Al2GeO (I-42d), holes | r2SCAN+SOC (remark: The undoped crystal's own electrons and holes change the coefficient by 10 μV/K or more up to 10²⁰ per cm³ at 300 K, up to 10²¹ at 600 K and up to 10²¹ at 900 K, and the second set's often at heavier doping and lower temperature too. Those values hang on the overlap, and on giving electrons and holes the same relaxation time. r2SCAN can close a real gap. HSE06 gives these bands no gap) | highest power factor normalised by the relaxation time at room temperature: 3.1 ×10¹⁰ W/(m K² s) | highest power factor normalised by the relaxation time at 600 K: 12 ×10¹⁰ W/(m K² s) | highest power factor normalised by the relaxation time at 900 K: 22 ×10¹⁰ W/(m K² s)
Zr$_{2}$RhAu (Amm2, No. 38) | r²SCAN | reflectivity (450 nm): 49 % | reflectivity (550 nm): 50 % | reflectivity (633 nm): 54 % | reflectivity (650 nm): 54 %
ScFeCo$_{2}$ (Fm-3m, No. 225), (331) slab | r²SCAN | work function: 3.8 eV
Ti$_{4}$C$_{3}$N (Pm-3m, No. 221), neutral Ti monovacancy, 3c site (0, 0.5, 0.5), under Ti-rich conditions | r²SCAN | energy of formation with atoms fixed at their unrelaxed positions: 7.73 eV | change in net magnetic moment: 0.0 μB
CsNaLi2Te2 (P4mm) | GGA-PBEsol | electron band mass: 0.25 m_0
LaNi$_{4}$Si$_{2}$ (I4/mcm, No. 140), (101) slab, 5.1 Å thin film | PET-OMat-S (machine-learned potential) | E$_{surf}$: 1.3 J m⁻²
NaLi$_{3}$MnN$_{3}$ (R-3, No. 148) | r²SCAN | Mn atomic magnetic moment μ(Mn): 0.76 μB
Ba$_{3}$Sc$_{2}$H$_{2}$O$_{5}$ (I4/mmm, No. 139), at a temperature of 300 K | r²SCAN | frequency below which phonons contribute 50% of κ$_{L}$ in 100 nm grains: 72 cm-1 | frequency below which phonons contribute 90% of κ$_{L}$ in 100 nm grains: 321 cm-1
Cu6Zn3Sn3Se4S8 (Cm), Er on Cu's site, site 4b at 0.34 0.24 0.67, in the growth that favours it most | r2SCAN with HSE06 band edges (remark: further charges may be stable) | E$_{f}$(q = +2, E$_{F}$ = E$_{VBM}$): 1.34 eV | E$_{f}$(q = 0, E$_{F}$ = E$_{VBM}$): 3.01 eV
X2-Y2SiO5 (C2/c) | GW (G0W0 from r2SCAN) | theoretical smallest direct band-gap energy E$_{g}$,dir: 7.32 eV | VBM quasiparticle weight Z: 0.78 | QP weight at the CBM: 0.86 | theoretical band gap including spin-orbit coupling: 7.31 eV | theoretical minimum direct band gap with spin-orbit coupling: 7.32 eV; vs lab value: optical gap = 6.69 eV (8 K)
MnSnS4 (P2/m) | r2SCAN+rVV10 | convex hull distance ΔE$_{hull}$: 46 meV atom⁻¹ | crystal binding energy relative to isolated atoms: 3.82 eV/atom | ρ$_{calc}$: 4.04 g/cc | E$_{form}$ (SOC): -0.612 eV/atom
Ag$_{3}$InF$_{8}$ (P1, No. 1) | r²SCAN | m*$_{DOS}$ (electrons): 1.3 m_0 | effective conduction band density of states (300 K): 3.7e+19 cm⁻³ | energy of the next same-spin conduction band above the lowest conduction band: 0.41 eV | effective hole mass: 2.0 m_0 | density of states effective mass of holes: 3.7 m_0 | effective density of states in the valence band at room temperature: 1.8e+20 cm⁻³